Simulation summary

- Pd2Ni in #71: r²SCAN + SOC MAE per unit volume 0.34 MJ/m³, MAE 0.086 meV per magnetic atom, anisotropy field 1.9 T, magnetic hardness parameter 1.44, theoretical (BH)_max 40 kJ/m³, spin-only saturation magnetization μ₀M_s 0.45 T
- PaIn2LiTe4 in #10: r²SCAN+rVV10 reflectivity (450 nm) 43 %, reflectivity (550 nm) 41 %, reflectivity (633 nm) 41 %, reflectivity (650 nm) 40 %
- CaAuAgGeTe4 in #82: LDA cell volume per atom 31.7 Å^3/atom
- FeNi2O4 in #227: r2SCAN distance between the nearest iron and oxygen atoms 1.90 Å, distance between the nearest nickel and oxygen atoms 1.98 Å
- Th3N4 in #166: DD-r²SCANH with spin-orbit coupling calculated bandgap energy 2.46 eV [expt.: band gap = 1.7 eV]
- Sc2AuIn8 in P4/mmm: MACE-MPA-0 (machine-learned potential) bulk modulus B 61 GPa
- NiCu2TeO6 in #24: r²SCAN+U net magnetization 0.11 T
- GaAuSSe in #186, keeping the InGaSSe lattice: rVV10 (remark: without LO-TO splitting) highest-frequency Γ mode without LO–TO splitting 269 cm⁻¹
- Ti3WP6O24 in #146, for T = 300 K: r2SCAN volumetric heat capacity at constant volume 1.96 MJ/(m³ K)
- GaPtMgCa in #38: r2SCAN reflectivity (450 nm) 51 %, reflectivity (550 nm) 49 %, reflectivity (633 nm) 58 %, reflectivity (650 nm) 59 %
- SrSbF in P21/m: r²SCAN+rVV10 distance between the nearest strontium and fluorine atoms 2.53 Å, distance between nearest antimony atoms 2.96 Å
- InFe4Ta in #216: r2SCAN (remark: metallic, and in good metals electrons carry most of the heat) ratio of bulk to shear moduli (K/G) 1.82, v_l 5.29 km/s, S-wave velocity V_S 2.98 km/s, Debye sound velocity v_D 3.31 km/s, Debye temperature θ_D 411 K, minimum phonon thermal conductivity 1.1 W/mK
- ordered Hf0.75Zr0.25O2 in #121, niobium atom occupying a zirconium lattice site (Nb_Zr): HSE06 trap level E_t − E_v (+/0) 3.83 eV, donor ionization energy (+/0) 2.34 eV, acceptor ionization energy (0/-) 4.40 eV, trap depth E_c − E_t (0/-) 1.77 eV
- m-HfO2, barium–magnesium defect pair (Ba_Hf–Mg_Hf): r2SCAN (remark: the host may rearrange around Ba_Hf–Mg_Hf(-2)) trap level E_t − E_v (2-/4-) 1.83 eV
- MgVRh2 in Fm-3m: r2SCAN interband ε_2 at 3 eV 20, interband ε_2 at 5 eV 7.7
- Tb2OS2 in #14: r2SCAN single-crystal elastic constant C44 51.5 GPa, single-crystal elastic constant C55 39.7 GPa, single-crystal elastic constant C66 58.7 GPa, single-crystal elastic constant C15 -12.4 GPa, single-crystal elastic constant C25 -2.2 GPa, single-crystal elastic constant C35 -6.3 GPa
- GaAgSSe in #24, antimony atom occupying a selenium lattice site (Sb_Se), 10% Sb doping: mTASK total magnetization of the cell 1 μB, maximum local spin moment 0.267 μB
- Ir3Ru in #139: r²SCAN, from the Fermi surface mean plasma energy ħω_p 9.85 eV
- AlScB3 in #63: r2SCAN ρλ product along the least favorable axis 32.2 ×10⁻¹⁶ Ω m²
- TaSrO2N in #9: r2SCAN electron Fröhlich parameter α_e 1.59, conduction-band polaron binding energy 114 meV, α_h 2.73, hole-polaron binding energy E_b 199 meV, average LO phonon energy 71 meV
- AlLi3N2 in #206, vacant nitrogen site (Vac_N), Wyck. 8a, frac. coords. 0 0 0: DD-RSH-CAM trap level E_t − E_v (3+/2+) 0.86 eV, trap depth E_c − E_t (3+/2+) 4.30 eV, trap level E_t − E_v (2+/+) 1.58 eV, trap depth E_c − E_t (2+/+) 3.58 eV, trap level E_t − E_v (+/0) 4.63 eV, donor ionization energy (+/0) 0.53 eV
- Cu2PdSr2 in #15: r2SCAN L* 74, CIELAB a* 3, colour coordinate b* 3, chroma in the CIE L*a*b* colour space 4
- InKRb2Br4 in #10: r2SCAN mean distance between the potassium site and the 6 closest atoms 3.330 Å
- Sn2S3(101) grown on Si(110): r²SCAN+rVV10 interface separation energy 0.59 J/m2, minimum distance across the interface d_min 2.35 Å, potential step due to the interface dipole -0.96 eV